Computed values

- LiZrRuSn (space group F-43m): isotropic Eliashberg theory in PBEsol superconducting temperature by isotropic Eliashberg theory 7.0 K
- antifluorite Li$_2$O: LDA bulk modulus 94 GPa [measured: bulk modulus 90 GPa (anti-fluorite)]
- Cs2 F6 Na1 Rh1 (space group Fm-3m, cubic): r²SCAN+rVV10 formation energy -2.69 eV per atom
- TaS2 (space group R-3m), sheet, 1 layer: vdW-DF2 cleavage energy 0.32 J/m²
- MgTlBi (space group Pnma): r²SCAN+rVV10 shear modulus 15 GPa, Young's modulus 39.3 GPa
- BP (space group P-6m2), ultrathin sheet, 3 ML: optB86b-vdW cleavage energy 0.41 J/m²
- RhI$_3$ (space group P-1): r²SCAN+rVV10 density-of-states mass of the electrons 2.08 mₑ, electron mass in the lightest direction 0.43 mₑ, electron mass in the heaviest direction 6.32 mₑ, electrons' distance to the next band at their edge 0.22 eV, density-of-states mass of the holes 7.22 mₑ, hole mass in the lightest direction 2.27 mₑ
- Li$_4$BiS$_2$Br$_3$ (space group P3m1): r²SCAN+D4 volume 23.9 Å³ per atom
- LaCdSbO (space group P4/nmm): r2SCAN calculated Kane energy of the transition across the least direct gap 0.00 eV, calculated height of the onset of absorption above the band gap 0.76 eV
- LaAuGe (space group P6$_3$mc): r²SCAN+SOC (remark: doubtful) density of states within about 0.2 eV of the Fermi level 0.222 states/eV per atom
- Mg$_2$NbN$_3$ (space group C2/c): HSE06 calculated band gap 2.31 eV
- Tl$_2$BiInS$_4$ (space group R-3m): r2SCAN net magnetic moment 0.00 μB per atom
- Na3AlAs2 (space group Ibam): r²SCANh volume 24.1 Å³ per atom
- NbMnPt2Sn2 (space group I-42d): PBE density 10.44 g/cm³, energy above competing phases 33 meV/atom, cohesive energy 5.13 eV/atom, states at Fermi level 0.32 per eV per atom
- RbGaRu$_2$O$_6$ (space group P2$_1$/m): r²SCAN+rVV10 net magnetic moment 0.20 μB per atom
- Li$_2$PbO$_3$ (space group Immm): r2SCAN volume 10.6 Å³ per atom
- Li2(NH2)Br (space group Pmmn): an optimally tuned hybrid with spin-orbit coupling calculated band gap 6.70 eV
- Cu$_2$MgZrO$_4$ (space group C2/m): r²SCANh energy above competing phases 55 meV/atom
- BeMoN$_2$ (space group P6$_3$mc): r2SCAN density 6.28 g/cm³, energy above competing phases -78 meV/atom, cohesive energy 5.67 eV/atom
- KTlF$_4$ (space group P4/mmm): r2SCAN density 5.87 g/cm³, energy above competing phases 38 meV/atom, cohesive energy 3.43 eV/atom [measured: KTlF4 (P31): density 5.65 g/cm³ (measured density)]
- ZnCo$_2$S$_4$ (space group C2/m): r2SCAN formation energy -0.49 eV per atom
- ThTe$_2$ (space group Pnma), gap: G0W0, wavelength: 1064, thickness: 500: derived from G0W0 from r²SCAN calculated band gap by G0W0 0.71 eV
- NaTl-type NaIn, +1.2% isotropic strain within the (001) plane: r2SCAN lowest optical phonon at the zone centre (negative if imaginary) 102.2 cm⁻¹, resistivity from phonons at 300 K (in the basal plane) 25.79 μΩ cm, resistivity from phonons at 300 K (along c) 29.50 μΩ cm, electron-phonon coupling constant λ 0.222, electrons' mean free path at 300 K 18.77 nm
- KClO3 (space group R3m): HSE06 volume 17.5 Å³ per atom [measured: KClO3 (P21/m): volume 17.05 Å³/atom (diffraction)]